Formula & Symmetry & System & Functional & Result & measured \\
\hline
HoOs2 & P63/mmc & - & r2SCAN & elastic constant (C11) 299 GPa; elastic constant (C12) 209 GPa; elastic constant (C13) 198 GPa; elastic constant (C33) 275 GPa; elastic constant (C44) 57.2 GPa & - \\
ordered Mg0.75Zn0.25 & #63 & - & r2SCAN & width of hyperbolic range 0.00 eV; mean interband ε2 from 800 to 2500 nm 75 & - \\
hexagonal Mg (10-10)/bixbyite Dy2O3 (110) stack & - & - & r2SCAN+rVV10 & shortest distance across 1.99 Å; interface dipole 2.34 eV & - \\
Al2O3 & #12 & T = 600 K & r2SCAN & lattice thermal conductivity (a) 5.5 W/(m K); lattice thermal conductivity (b) 7.8 W/(m K); lattice thermal conductivity (c) 8.0 W/(m K) & - \\
Li2SnVBr6 & #146 & - & r2SCAN+U+rVV10 & field gradient Vzz (Sn) 0.58 ×10²¹ V/m²; field gradient's asymmetry (Sn) 0.00; field gradient Vzz (V) 0.055 ×10²¹ V/m²; field gradient's asymmetry (V) 0.00; quadrupole coupling size (V) 0.069 MHz; highest NQR line (V) 0.015 MHz & - \\
SrMnO(BO3) & Pnma & - & r2SCAN+U & rms displacement at 298 K (Sr, a) 0.078 Å; rms displacement at 298 K (Sr, b) 0.097 Å; rms displacement at 298 K (Sr, c) 0.071 Å; rms displacement at 298 K (Mn, a) 0.083 Å; rms displacement at 298 K (Mn, b) 0.066 Å; rms displacement at 298 K (Mn, c) 0.067 Å & - \\
PdSeS & #19 & - & G0W0 with spin-orbit coupling & theoretical band gap 1.0 eV & PdSeS (alloy, Pbca): band gap 0.65 eV \\
Cu3PSe2S2 & Pmn21 & - & r2SCAN & energy above hull 19 meV/atom; cohesive energy 3.52 eV/atom; density 4.92 g/cm³ & - \\
Sr2Pt2Zn3 & #12 & - & r2SCAN & states at Fermi level with spin-orbit coupling 0.40 per eV per atom & - \\
La3SnTe2 & C2/c & - & r2SCAN+rVV10 & resistivity times mean free path along worst axis 33.9 ×10⁻¹⁶ Ω m² & - \\
Ti3NbC2 & R-3m & - & r2SCAN & interband ε2 (3 eV) 11; interband ε2 (5 eV) 10 & - \\
LiSc3Pa3S8 & #166 & - & r2SCAN & mean Bader basin volume (Li) 3.6 Å³; mean Bader basin volume (Sc) 10.6 Å³; mean Bader basin volume (Pa) 21.0 Å³; mean Bader basin volume (S) 26.1 Å³ & - \\